First-principles data

Q: What does r2SCAN give for ordered KMg0.5Hg3.5 (space group #127)?
A: The heat of formation is -0.19 eV per atom.

Q: What does r2SCAN give for ordered Sc0.5In0.5N (space group #160) (remark: doubtful: it includes the strain energy of another functional's geometry)?
A: The heat of formation is -0.99 eV per atom.

When CaTaN2 (R-3m) is measured, the formation enthalpy is -643.7 kJ/mol (powder, high-temperature oxide melt drop solution calorimetry).
Q: What does r2SCAN give for CaTaN2 (space group #59)?
A: The heat of formation is -1.35 eV per atom.

Q: What does r2SCAN give for KMoF4 (space group Fdd2)?
A: The heat of formation is -2.72 eV per atom.